Calculated properties

Formula	Space group	Case	lab value	Method	Atomic volume [Å³/atom]
Cs2AgCuI4	P-4m2, #115	-	-	r²SCAN+rVV10	37.9
BePO2F3	I2_12_12_1, #24	-	-	r2SCAN	16.4
Sr4FeO5	Pmmm	-	-	r²SCAN+rVV10	15.7
NiAl2	P-3m1	-	-	PBEsol	13.5
YP	Fm-3m	-	volume 22.69 Å³/atom (diffraction)	LDA	21.4
BaRhSbF	P4/nmm, #129	spin-paired calculation	-	r2SCAN	23.0
LiFe6PdN2	Immm	-	-	r2SCAN	11.1
LiAl(CN2)2	Pnnm, #58	-	-	LDA	9.4
Cs2BiNb5O15	P4bm	-	-	HSE06	14.4
NaZrMnH6	P4/nmm	-	-	r2SCAN	8.6
gallium(III) arsenide	-	-	volume 22.59 Å³/atom (diffraction)	PBE	24.2
Ti3AlC	Pm-3m, #221	-	-	r2SCAN	14.5
Ag7Au5In2Sn2	I-42m, #121	-	-	LDA	17.6
B1 lithium bromide	-	5 GPa	LiBr (Fm-3m) at ambient pressure: volume 20.81 Å³/atom (diffraction)	PBE	18.1
MgZnO2	P-4m2, #115	-1% isotropic strain within the (100) plane	-	rigid-ion Morse (force field)	11.8
zinc(II) selenide	-	+1% isotropic strain within the (001) plane	unstrained ZnSe (F-43m): volume 22.55 Å³/atom (diffraction)	PET-OMat-S+D3(BJ) (machine-learned potential)	22.8